DFT results

1. Ga2AlN3 [P3m1]: DFT-LDA mean electron effective mass 0.22 m_e
2. orthorhombic SiS2: r²SCAN+rVV10 mean electron effective mass 0.91 m_e
3. B4PN3 [P-43m]: GGA-PBEsol mean electron effective mass 0.35 m_e
4. zinc-blende CuCl [F-43m]: DFT-LDA mean electron effective mass 0.20 m_e; vs experiment: electron mass 0.43 m_e (experimental value from a literature table)
5. K2Zr(BO3)2 [R-3m]: r²SCAN mean electron effective mass 1.17 m_e
6. CaZn2P2 [P-3m1], -2% uniaxial strain along [0001]: BLYP mean electron effective mass 0.21 m_e
7. YP12I3 [P-1]: r²SCAN+rVV10 mean electron effective mass 0.35 m_e
8. chalcostibite-type CuSbSe2: r²SCAN+rVV10 mean electron effective mass 0.50 m_e
9. GeIn3SbS7 [P3m1]: rVV10 mean electron effective mass 0.40 m_e
10. SnHf2SiO8 [Pmmm]: GGA-PBEsol mean electron effective mass 0.38 m_e
11. wurtzite MgSe [P63mc]: GGA-PBE mean electron effective mass 0.20 m_e
12. HgPtO2 [C2/m]: r²SCAN+D4 mean electron effective mass 1.02 m_e
13. rutile SnO2, +0.75% biaxial strain in the (001) plane: GGA-PBE mean electron effective mass 0.16 m_e; vs experiment: unstrained SnO2 (P42/mnm): electron mass 0.3 m_e (density-of-states)
14. SrMgGe2O6 [R3]: r²SCAN mean electron effective mass 0.36 m_e
15. LaSnSbO6 [P312]: r²SCAN mean electron effective mass 0.47 m_e
16. cubic Cs2AgSbCl6, +2.4% biaxial strain in the (111) plane: r²SCAN mean electron effective mass 0.37 m_e
17. ordered Zn0.5Cd0.5Te [P-4m2]: rSCAN mean electron effective mass 0.10 m_e
18. layered LiNbO2: GGA-PBEsol (remark: doubtful) mean electron effective mass 1.69 m_e
19. defect chalcopyrite ZnGa2S4: GGA-PBEsol mean electron effective mass 0.22 m_e
20. chalcopyrite-type LiPN2, at 15 GPa: GGA-PBEsol mean electron effective mass 0.42 m_e
21. TaNb2VO10 [Pm], +1% uniaxial strain along [010]: PBEsol+U (remark: doubtful: the differences between the cells may be largely numerical noise or rounding) mean electron effective mass 1.52 m_e
22. InGaAl2O6 [Cm], -3% uniaxial strain along [100]: GGA-PBE mean electron effective mass 0.27 m_e
23. Cs2SbI5 [P4/mmm]: r²SCAN mean electron effective mass 0.12 m_e
24. CsRbHfI6 [F-43m]: GGA-PBEsol (remark: doubtful) mean electron effective mass 0.92 m_e
25. MgZnF4 [I41md]: GGA-PBE mean electron effective mass 0.50 m_e
26. InAl2P2As [I-4m2]: mBJ (remark: doubtful) mean electron effective mass 0.38 m_e
27. Sc2GaN3 [P-3m1]: r²SCAN mean electron effective mass 0.41 m_e
28. Pb2HfTiO6 [Pmm2]: LAK (remark: doubtful) mean electron effective mass 1.23 m_e
29. zinc-blende CdTe, -0.5% biaxial strain in the (001) plane: GLLB-SC mean electron effective mass 0.09 m_e; vs experiment: unstrained CdTe (zincblende, F-43m): electron mass 0.096 m_e (298 K)
30. zinc-blende GaP, at 4 GPa: DFT-LDA mean electron effective mass 0.31 m_e; vs experiment: GaP (zincblende, F-43m) at ambient pressure: electron mass 0.35 m_e
31. Ag3IrNb2S6 [R-3m]: r²SCAN+rVV10 mean electron effective mass 0.52 m_e
32. W2MoSe6 [P-62m]: r²SCAN+D4 mean electron effective mass 0.74 m_e